Crystal & Space group & System & Theory & Electronic heat capacity coefficient γ [mJ/(mol K²)] & expt. \\
\hline
Co3Ni & P-6m2 & +1% equibiaxial strain in (0001), other strain components zero & PBEsol+DMFT & 58.80 & - \\
BrCoSe & Pmmn & two-dimensional (2D) nanosheet, 1L nanosheet & PBEsol+DMFT & 3.429 & - \\
CN2NbTa2 & Pm & sheared by +4.5% between the [100] and [010] axes & PBEsol+DMFT & 3.246 & - \\
AgGa3Ti4 & P4/mmm & - & PBEsol+DMFT & 22.848 & - \\
AlPd2Ta & P63/mmc & - & PBEsol+DMFT & 7.528 & - \\
Rh2Sn3Pb & Fmm2 & at 12 GPa & PBEsol+DMFT & 5.340 & - \\
Al4CoPtRh2 & R-3m & - & PBEsol+DMFT & 31.384 & - \\
OTi6 & P-31m & uniaxial ε_[0001] = +2%, ε⊥ = 0 & PBEsol+DMFT & 14.602 & - \\
IrCo8 & I4/mmm & (001) surface, 5.3 Å film & PBEsol+DMFT & 196.29 & - \\
Ga2GeLaPd & Imm2 & - & PBEsol+DMFT & 2.495 & - \\
Fe4PtNi & - & (110) film, about 8 Å thick (on the ordered crystal's own axes), with Ru for the outermost Fe & PBEsol+DMFT & 64.14 & - \\
Mn2GaB2 & Cmmm & - & PBEsol+DMFT & 18.475 & - \\
N3Ti2V2 & C2/m & - & PBEsol+DMFT & 13.965 & - \\
CoIrRu & Pmm2 & - & PBEsol+DMFT & 14.793 & - \\
Nb2In & I4/mmm & - & PBEsol+DMFT & 6.255 & - \\
NbS2 & R-3m & - & PBEsol+DMFT & 5.340 & NbS2 (P63/mmc): Sommerfeld coefficient = 18.39 mJ/(mol K²) (below 10 K, from the heat capacity, on a polycrystal) \\
Hf3VC3N & R3m & - & PBEsol+DMFT & 3.760 & - \\
Al6NiZn2 (10-10) & P-62m & 6.0 Å thick layer & PBEsol+DMFT & 7.560 & - \\
BaCaCuO3 & C2/m & - & PBEsol+DMFT & 2.394 & - \\
Rh3Ta & - & film, in (111) orientation,, with a thickness of about 11 Å & PBEsol+DMFT & 9.548 & - \\
CuMoTi (100) & P4/nmm & 4.7 Å thick layer & PBEsol+DMFT & 9.894 & - \\
CoGa2MgSr & P4/mmm & - & PBEsol+DMFT & 12.685 & - \\
Cr3Si & Fm-3m & uniaxial ε_[001] = +1.6%, ε⊥ = 0 & PBEsol+DMFT & 17.448 & - \\
BaCo2Ga2 & I4/mmm & - & PBEsol+DMFT & 6.350 & - \\
CrFe4Rh & F-43m & +0.75% biaxial strain in the (001) plane & PBEsol+DMFT & 133.74 & - \\
CoNi2Pd & P-6m2 & - & PBEsol+DMFT & 81.48 & - \\
CoTe & P4/nmm & - & PBEsol+DMFT & 6.772 & - \\
D022 TaPd3 & I4/mmm & -0.5% biaxial strain in the (110) plane & PBEsol+DMFT & 3.204 & - \\
RhRuScZr & F-43m & - & PBEsol+DMFT & 3.628 & - \\
TaFePtPd & I-4m2 & -1% biaxial strain in the (001) plane & PBEsol+DMFT & 41.20 & - \\
MoPtS6V & Cm & under 1 GPa & PBEsol+DMFT & 8.172 & - \\
As2Co2Zr (100) & P4/nmm & 7.9 Å thick layer & PBEsol+DMFT & 16.145 & - \\